First-principles data

| crystal | symmetry | case | functional | remark | magnetic moment [μB/atom] | measured |
|---|---|---|---|---|---|---|
| quaternary Heusler MnFeCoGa | F-43m | (001) biaxial strain, ε_∥ = +1.5%, ε_⊥ = 0 | r2SCAN | - | 1.80 | unstrained MnFeCoGa (F-43m): saturation moment per atom 0.8025 μB (5 K, SQUID magnetometry) |
| Na3NbO4 (sodium orthoniobate) | C2/m | - | HSE06 | - | 0.00 | - |
| Ti2NiRh | P4/mmm | - | r2SCAN | - | 0.00 | - |
| LuZr5Ge4 | P4/m | - | r2SCAN | the magnetic order is undecided | 0.09 | - |
| (NH4)2V3O8 | P4bm | - | r2SCAN+U+rVV10 | - | 0.05 | - |
| Ca3CoIrO6 | C2/c | - | r2SCAN+U | - | 0.00 | - |
| Y2Ru2O7 | Fd-3m | - | r2SCAN | - | 0.00 | - |
| TiGeO4 | Cmmm | - | HSE06 | - | 0.00 | - |
| Na4CdP2 | P21/m | - | r2SCAN+rVV10 | - | 0.00 | - |
| NiMnSnSe3 | P21/m | - | r2SCAN+rVV10 | - | 0.63 | - |
| LaFeGa2 | Cmcm | - | r2SCAN | - | 0.00 | - |
| SrMoF6 | P312 | (11-20) biaxial strain, ε_∥ = +1.6%, ε_⊥ = 0 | AM05 | - | 0.25 | - |
| CdGaSbS | Pmm2 | - | r2SCAN | - | 0.00 | - |
| HfZr4C4 | C2/m | - | r2SCAN | - | 0.00 | - |
| PdCo2Sn2 | Pmma | - | PBEsol | - | 0.13 | - |
| ErNiAl4 | Cmcm | - | r2SCAN | 4f moments left out | 0.00 | - |
| Fe13Ir3 | P4/mmm | - | r2SCAN | - | 2.42 | - |
| CoSnF6 | R-3 | - | r2SCAN+rVV10 | - | 0.38 | - |
| SrGe2 (strontium digermanide) | P-3m1 | - | r2SCAN+rVV10 | - | 0.00 | - |
| ZrCuAl | Imma | - | HSE12s | - | 0.39 | - |
| Sc2B3C | Fmmm | - | r2SCAN | - | 0.00 | - |
| CaC2As2 | Pm | - | r2SCAN+rVV10 | - | 0.00 | - |
| ScTaFe4 | F-43m | - | r2SCAN | - | 1.22 | - |
| FeNb2S6 | Cc | - | rVV10 | - | 0.07 | - |
| TaO2Br (tantalum dioxybromide) | Cmcm | - | HSE06 | - | 0.00 | - |
| Ni3Ga5Ge | P3m1 | - | r2SCAN | - | 0.00 | - |
| Fr2PdF5 | P4/mmm | - | r2SCAN | - | 0.00 | - |
| Fe3Ni6Zn | P21/m | - | r2SCAN | - | 1.24 | - |
| Tl3Y2PaS6 | C2/m | - | r2SCAN+rVV10 | - | 0.12 | - |
| Nd2Pd2O5 | P42/m | - | HSE06 | 4f moments left out | 0.00 | - |
| TmMgAu2 | Fm-3m | - | r2SCAN | 4f moments left out | 0.00 | - |
| Sr3La2PuN6 | C2/m | - | r2SCAN | - | 0.17 | - |